First-principles data

| compound | symmetry | case | method | remark | result | expt. |
|---|---|---|---|---|---|---|
| CsH2I | Pmmn, no. 59 | - | mTASK | - | CBM effective mass 0.96 m_0 | - |
| SrGeSeO6 | P312, no. 149 | - | r²SCAN+D3(BJ)-ATM | doubtful | directional harmonic mean hole mass ⟨1/mh*⟩⁻¹ 4.678 m_0 | - |
| Ba5Sb2 | C2/c, no. 15 | - | r²SCAN+rVV10 shifted to the HSE06 gap | - | n(589 nm) at 21° from c 2.90; index of refraction for b-polarized light (589 nm) 2.99; n(589 nm) at 14° from the a axis 3.36 | - |
| ScSrP | P4/nmm, no. 129 | - | r²SCAN+rVV10 | - | net magnetization 0.0 μB/atom | - |
| Sn4CO | P2/m | - | PBEsol | - | E_form 0.1 eV atom⁻¹ | - |
| MgEuNa2Sb2 | Pmc21, no. 26 | - | r²SCAN+rVV10 | - | E_form -0.8 eV atom⁻¹ | - |
| Yb2Ni12P7 | P-6 | - | HSEsol | - | volume 12 Å3/atom | volume = 12.36 Å³/atom (diffraction) |
| ScAgS2 | P-3m1, no. 164 | antisite Ag on the Sc sublattice, under the most favorable growth conditions for the defect | r²SCAN with HSE06 band edges | further charges may be stable | E_form (EF at midgap) 0.49 eV | - |
| Al2TaZr3C2 | P3m1, no. 156 | - | r2SCAN | - | density of states at the Fermi level with spin-orbit coupling 0.36 per eV per atom; cohesive energy with SOC 6.53 eV atom⁻¹ | - |
| Al2FeHf | Pnma, no. 62 | - | r2SCAN | - | NN Fe–Al separation 2.41 angstrom; NN Hf–Fe separation 2.64 angstrom | - |
| IrTaSr | P4/nmm, no. 129 | - | HSE12s | - | theoretical band-gap energy 0.0 eV | - |
| melt-quenched amorphous Fe68B13P19 | - | - | r2SCAN | a learned potential made the glass | harmonic heat capacity at 500 K 0.520 J/g·K; harmonic heat capacity at 600 K 0.529 J/g·K | - |
| KAg2AmTe4 | I4mm | - | r²SCAN+rVV10 | - | volume 29 Å3/atom | - |
| MgZrPd2 | - | (110) film, about 9 Å thick | HSE06 | - | theoretical band-gap energy 0.0 eV | - |
| PbSi5 | C2/m, no. 12 | (001) biaxial strain, ε = +2.4% | PET-OMAD-S (machine-learned potential) | - | energy relative to the unstrained structure 11.16 meV/atom; avg. in-plane stress (+ = tension) 3.256 GPa | - |
| LuCuO3 | Pnma | - | r²SCAN+U | - | volume 11 Å3/atom | - |
| Al3Zn2Ca2 | C2/m, no. 12 | - | r2SCAN | - | average Bader charge of Ca 1.31 e; average Bader charge of Zn -1.20 e; average Bader charge of Al -0.07 e | - |
| VMg2O3 | Immm, no. 71 | neutral O-site vacancy, 2d site (0.5, 0, 0.5), under O-rich conditions | r²SCAN+U | - | total moment difference (final − initial) 0.0 μ_B | - |
| Ag3ZnCd6Sr | Amm2, no. 38 | - | r2SCAN | - | lattice parameter a 4.559 angstrom; b lattice parameter 7.935 angstrom; lattice constant c 13.41 angstrom; theoretical density 7.883 g/cm³; average nearest-neighbor distance 2.825 angstrom; distance from cadmium to the closest atom in its first coordination shell 2.735 angstrom | - |
| YRh4Zn8 | I4/mmm | - | r2SCAN | - | volume 15 Å3/atom | - |
| CuPt8 | I4/mmm, no. 139 | - | PET-OMat-S (machine-learned potential) | - | lowest Γ-point phonon frequency excluding acoustic modes (imaginary reported as negative) 85.65 cm⁻¹ | - |
| Al2Sm4O9 | P21/c, no. 14 | temperature: 300 | r2SCAN | - | Γ_4ph/Γ_total of heat-carrying phonons at 300 K (r2SCAN, BTE) 18.1 %; phonon mean free path at 50% cumulative lattice thermal conductivity at 300 K (BTE, r2SCAN) 31.7 nm | - |
| C12H10N10Zn | P-1, no. 2 | - | HSE06 | - | theoretical band-gap energy 4.3 eV | - |
| La3TlRb4S8 | R-3m, no. 166 | - | r²SCAN+rVV10 | - | E above hull 54 meV/atom; cohesive energy 4.47 eV atom⁻¹; theoretical density 4.29 g/cm³; SOC-corrected formation energy -1.784 eV atom⁻¹ | - |